DFT results

With r2SCAN, we obtain for Y5Nb2O12 (space group C2/m) a largest on-site spin moment (sphere-integrated) of 0.18 μB. With r2SCAN with spin–orbit coupling, we obtain for triclinic SrCu(CO3)2 (space group P-1, No. 2) a magnetic polarization J (spin only) of 0.10 T. Calculations on hexagonal SrNi3Ge2 (space group P63/mmc, No. 194) with r2SCAN yield an electrical resistivity at 300 K of 13.0 uOhm cm. With r2SCAN, we obtain for cubic Cr4RhPd (space group F-43m, No. 216) a Fermi-level density of states of 0.81 per eV per atom. Calculations on Fm-3m Li2S(110) on Pnma MoO3(100) with r2SCAN+rVV10 with HSE06 band edges yield a valence band lineup (Li2S measured from MoO3) of 2.52 eV and a conduction band lineup (Li2S measured from MoO3) of 3.64 eV. With r2SCAN, we obtain for tetragonal HfNbRuZn (space group I4/mmm, No. 139) (strained +1.12% in shear between [001] and [110]) a lowest zone-center optical phonon frequency (negative if imaginary) of 97.08 cm⁻¹. Calculations on HfZr4Cu (space group P4/mmm) with r2SCAN yield a V_zz(Hf) of 5.91 ×10²¹ V/m², an electric field gradient asymmetry η at the hafnium nucleus of 0.00, a Hf quadrupolar coupling constant C_Q (absolute value) of 482 MHz, a Hf NQR frequency ν_NQR (highest line) of 103 MHz, a V_zz(Cu) of -2.87 ×10²¹ V/m² and an electric field gradient asymmetry η at the copper nucleus of 0.00. In the lab, Nb2CS2 (P-3m1) at ambient pressure shows a volume of 15.82 Å³/atom (diffraction). With LDA, we obtain for 1T-Nb2CS2 (space group P-3m1, No. 164) (at a pressure of 1.5 GPa) a V/N of 15.0 Å³/atom. With r2SCAN+rVV10 with HSE06 band edges, we obtain for a film of Pt2Si(100) [I4/mmm] on Cu2ZnSnSe4(100) [I-4] (remark: this method failed a lab check: a barrier's change between two metals on one substrate) an n-type Schottky barrier of 0.282 eV and a p-type Schottky barrier of 0.482 eV. With r2SCAN, we obtain for Na2CuHgF8 (space group P-1) a J_s of 0.073 T. In the lab, unstrained GeO2 (P42/mnm) shows an electronic permittivity of 4.1 (in the basal plane). In the lab, unstrained GeO2 (quartz, P3121) shows a refractive index of 1.735. With r2SCAN, we obtain for alpha-quartz GeO2 (space group P3121, No. 152) (+1.6% strain applied along the [1-100] axis) a lowest zone-center optical phonon frequency (negative if imaginary) of 117.6 cm⁻¹, an average high-frequency dielectric constant of 2.936 and an isotropically averaged refractive index n(λ → ∞) of 1.714. With r2SCAN with spin–orbit coupling, we obtain for CrSiTe3 (space group R-3) an orbital moment per Si atom (M ∥ c) of 0.003 μB, a Cr orbital moment for magnetization along the a axis of 0.029 μB and a Si orbital moment for magnetization along the a axis of 0.000 μB. With r2SCAN with HSE06 band edges, we obtain for an As dopant on an O site in C-type Sc2O3 (remark: further charges may be stable) a ZPL energy for hole capture by the -1 charge state of 3.48 eV. Calculations on rhombohedral ScSiSe3 (space group R-3, No. 148) with r2SCAN+rVV10 yield a bulk modulus K of 32 GPa. With r2SCAN, we obtain for tetragonal Y2Ni3RhGa4 (space group P-4m2, No. 115) a bare plasma frequency ω_pl of 4.56 eV, an rms electron group velocity at E_F of 4.69 ×10⁵ m/s, a ρλ of 11.8 ×10⁻¹⁶ Ω m², a smallest principal plasma frequency of 3.62 eV, an ω_p,max of 4.96 eV and a resistivity–mean free path product along the best axis of 9.66 ×10⁻¹⁶ Ω m². With r2SCAN+rVV10 and r2SCAN, we obtain for rhombohedral ordered MgTe0.5S0.5 (space group R3m, No. 160) an elastic constant C11 of 73.8 GPa, an elastic constant C12 of 34.0 GPa, an elastic constant C13 of 30.4 GPa, an elastic constant C33 of 82.6 GPa, an elastic constant C44 of 13.1 GPa and an elastic constant C14 of -6.8 GPa. Calculations on La2Co2Al2C (space group C2/m) with r2SCAN yield a ρ × λ (worst axis) of 47.4 ×10⁻¹⁶ Ω m². Calculations on K2ZnSiTe4 (space group I-42m) with HSE06, with r2SCAN's spin-orbit correction yield a calculated bandgap of the PV cell absorber of 1.53 eV. Calculations on In5Al3P5As3 (space group P3m1) with PBEsol yield a calculated bandgap energy of 0.65 eV. Calculations on holes in cubic K3AuO (space group Pm-3m, No. 221) with r2SCAN with spin–orbit coupling (remark: The undoped crystal's own electrons and holes change the coefficient by 10 μV/K or more up to 10¹⁹ per cm³ at 600 K and up to 10²⁰ at 900 K, and the second set's often at heavier doping and lower temperature too. Those values, of which some even have their sign reversed, hang on the gap, and on giving electrons and holes the same relaxation time. r2SCAN usually makes a gap too narrow. HSE06 gives these bands a gap of 1.39 eV) yield a maximum power factor per unit relaxation time (PF/τ) at 300 K of 51 ×10¹⁰ W/(m K² s), a maximum power factor per unit relaxation time (PF/τ) at 600 K of 80 ×10¹⁰ W/(m K² s) and a maximum power factor per unit relaxation time (PF/τ) at 900 K of 91 ×10¹⁰ W/(m K² s). With PBEsol, we obtain for Ge2N2O (space group Imm2) (+1.6% biaxial strain in the (001) plane, other dimensions held) a strain energy of 5.243 meV atom⁻¹ and a mean in-plane stress σ_∥ (positive = tensile) of 3.823 GPa. With PBEsol, we obtain for trigonal LiYTe2 (space group P-3m1, No. 164) a θ_D from elastic constants of 235.4 K. With r2SCAN+rVV10 shifted to the HSE06 gap, we obtain for monoclinic CuAsO4 (space group C2/m, No. 12) a principal refractive index at 589 nm (18° from a) of 1.84, a refractive index n_b at 589 nm of 3.06 and a n(589 nm) at 17° from c of 3.11. With r2SCAN, we obtain for Tl2Ta2O7 (space group Fd-3m) a bare plasma frequency ω_pl of 0.28 eV, an rms electron group velocity at E_F of 1.26 ×10⁵ m/s and a ρλ of 888 ×10⁻¹⁶ Ω m². With HSE06 with spin–orbit coupling, we obtain for electron transport in monoclinic LaY2N3 (space group C2/m, No. 12) a thermoelectric power (TEP) at 600 K with doping of 1e+18 per cubic centimetre of -538 μV K⁻¹, a thermoelectric power (TEP) at 600 K with doping of 1e+19 per cubic centimetre of -342 μV K⁻¹, a thermoelectric power (TEP) at 600 K with doping of 1e+20 per cubic centimetre of -160 μV K⁻¹ and a thermoelectric power (TEP) at 600 K with doping of 1e+21 per cubic centimetre of -44 μV K⁻¹. Calculations on electron transport in cubic GeTe (space group Fm-3m, No. 225) with HSE06 with spin–orbit coupling yield a thermoelectric power (TEP) at 900 K with doping of 1e+18 per cubic centimetre of 66 μV K⁻¹, a thermoelectric power (TEP) at 900 K with doping of 1e+19 per cubic centimetre of -95 μV K⁻¹, a thermoelectric power (TEP) at 900 K with doping of 1e+20 per cubic centimetre of -284 μV K⁻¹ and a thermoelectric power (TEP) at 900 K with doping of 1e+21 per cubic centimetre of -157 μV K⁻¹. Calculations on monoclinic Ca4Si2O7F2 (space group P21/c, No. 14) with r2SCAN with HSE06 band edges (remark: only lower bounds) yield an n-type doping limit below the CBM of 1.02 eV. With LDA+SOC, we obtain for tetragonal YRh2Sn (space group I4/mmm, No. 139) (strained +4.5% in shear between [110] and [001]) an electronic DOS in a window of about ±0.2 eV centered on the Fermi energy of 0.449 states/eV per atom and an average Fermi velocity of 4.782 10⁵ m/s. With HSE06, we obtain for monoclinic Li3V(HPO4)(PO4)(OH) (space group C2/m, No. 12) a calculated bandgap energy of 3.45 eV. Calculations on monoclinic In2Sn5Bi2 (space group C2/m, No. 12) with r2SCAN+rVV10 yield an In 5s partial density of states at the Fermi level per eV per In atom of 0.12, an In 5p partial density of states at the Fermi level per eV per In atom of 0.23, a Sn 5s partial density of states at the Fermi level per eV per Sn atom of 0.079, a Sn 5p partial density of states at the Fermi level per eV per Sn atom of 0.37, a Bi 6s partial density of states at the Fermi level per eV per Bi atom of 0.033 and a Bi 6p partial density of states at the Fermi level per eV per Bi atom of 0.46. With HSE06, we obtain for trigonal CdInPS (space group P3m1, No. 156) a formation enthalpy of -0.39 eV per atom. Calculations on monoclinic CH6N8O5 (space group P21/m, No. 11) with r2SCAN+rVV10 yield a ratio of bulk modulus to shear modulus of 2.25, a longitudinal speed of sound of 4.34 km/s, a shear-wave speed c_s of 2.29 km/s, an average sound velocity of 2.56 km/s, a Θ_D of 360 K and a minimum lattice thermal conductivity κ_min of 1.1 W/(m·K).